* CuAl2-type dimolybdenum boride (Mo2B): PBEsol+DMFT Sommerfeld coefficient 5.532 mJ/(mol K²); vs measured: Sommerfeld coefficient = 8.52 mJ/(mol K²)
* PtSi (platinum monosilicide) (No. 63): DFT (r2SCAN) hull distance 73 meV per atom, cohesive energy per atom 5.79 eV atom⁻¹, DOS(EF) 0.27 per eV per atom, bare Sommerfeld coefficient 1.28 mJ/(mol K²), crystallographic density Dx 11.53 g/cc, formation energy per atom including spin-orbit coupling -0.595 eV atom⁻¹; vs measured: PtSi (Pnma): density = 12.4 g/cm³ (300 K); PtSi (Pnma): formation enthalpy = -120 kJ/mol (298.15 K)
* IrInGa (No. 62): DFT (r2SCAN) hull distance 3 meV per atom, cohesive energy per atom 4.52 eV atom⁻¹, DOS(EF) 0.28 per eV per atom, bare Sommerfeld coefficient 1.98 mJ/(mol K²), crystallographic density Dx 12.19 g/cc, formation energy per atom including spin-orbit coupling -0.384 eV atom⁻¹
* ordered CaPd2Sn0.5Si1.5 (No. 115): DFT (r2SCAN) hull distance 60 meV per atom, cohesive energy per atom 4.51 eV atom⁻¹, DOS(EF) 0.42 per eV per atom, bare Sommerfeld coefficient 4.90 mJ/(mol K²), crystallographic density Dx 6.34 g/cc, formation energy per atom including spin-orbit coupling -0.728 eV atom⁻¹